At the r2SCAN+rVV10 level, InYbCaSe4 (Pnma) shows a band gap pressure coefficient of 2.9 meV/GPa, a calculated band-gap deformation potential dE_g/d ln V of -0.12 eV, a calculated change in the smallest direct energy gap per unit volumetric strain of -0.11 eV, a volume scaling exponent of the magnetic moment of 0.04 and a bulk modulus of elasticity of 41.7 GPa.

According to HSE06 + spin-orbit coupling, electrons in the conduction band of Ca3Ge2P4 (P2_1/c) has a highest power factor normalised by the relaxation time at 300 K of 10 ×10¹⁰ W/(m K² s), a highest power factor normalised by the relaxation time at 600 K of 29 ×10¹⁰ W/(m K² s) and a highest power factor normalised by the relaxation time at 900 K of 44 ×10¹⁰ W/(m K² s).

At the r2SCAN+rVV10 level, CrO2 (Pbcn) shows a calculated electronic band gap of 0.00 eV.

According to Boltzmann equation in r2SCAN, MgNiGe2O6 (C2/c) (remark: without scattering by spins) has a ratio of maximum to minimum directional lattice thermal conductivity at 300 K from the Boltzmann transport equation with the r2SCAN functional of 1.70, a worst-direction phonon thermal conductivity kph at 300 K (Boltzmann transport, r2SCAN) of 10.62 W/(m K), a mean κ_lat at T = 300 K obtained by solving the phonon Boltzmann equation with r2SCAN force constants of 13.12 W/(m K) and a mean phonon thermal conductivity κph at 300 K and 50 nm grain size calculated with the r2SCAN functional of 5.8 W/(m K).

According to DFT-r2SCAN, MoNi9Si2 (P4/mmm) has a D(EF) of 0.70 per eV per atom.

According to DFT-r2SCAN, A15 Cr3Rh (Pm-3n) (-0.5% biaxial strain in the (001) plane) has a density of states N(E) averaged over approximately EF ± 0.2 eV of 1.474 states/eV per atom, a strain-induced change in total energy of 1.002 meV/atom and a mean in-plane normal stress in the tension-positive convention of -2.720 GPa.

According to DFT-HSE06, Ba2P (I4/mmm) (constrained to the Ba2As lattice) has a lowest optical phonon frequency at Γ (imaginary shown as negative) of -48.66 cm-1.

At the r2SCAN+rVV10 level, CaSO4·2H2O (C2/c) shows a B0 of 52 GPa. Experiment gives CaSO4·2H2O (C2/c) a bulk modulus of 42 GPa (295 K, Voigt-Reuss-Hill average of measured elastic constants).

According to r2SCAN + spin-orbit coupling, Sn3SeS2 (P-3m1) (remark: The undoped crystal's own electrons and holes change the coefficient by 10 μV/K or more up to 10¹⁹ per cm³ at 300 K, up to 10²⁰ at 600 K and up to 10²⁰ at 900 K, and the second set's often at heavier doping and lower temperature too. Those values, of which some even have their sign reversed, hang on the gap, and on giving electrons and holes the same relaxation time. r2SCAN usually makes a gap too narrow. HSE06 gives these bands a gap of 0.16 eV) has a relaxation-time-normalized electrical conductivity of the undoped crystal at 600 K of 5.7 ×10¹⁸ per Ω m s and a relaxation-time-normalized electrical conductivity of the undoped crystal at 900 K of 14 ×10¹⁸ per Ω m s.

At the r2SCAN+rVV10 level, AgVO3·H2O (Pnma) shows a number of electrons in occupied 1s states per H atom of 0.3 and a DOS-weighted average of E − E_VBM over occupied H 1s states of -7.23 eV.

At the DFT-r2SCAN level, CoVB3 (Cmcm) shows a L* of 77, an a* of 2, a CIELAB yellow-blue coordinate b* of -1 and a metric chroma C*ab of 2.

According to DFT-HSE06, HfPtSr2O6 (C2/m) has a clamped-ion dielectric permittivity ε(∞) of 4.70, a refr. index of 2.17, a birefringence δ of 0.016, a normal-incidence reflectivity from ε∞ of 0.136 and an electronic polarisability of 17.1 Å³ per formula unit.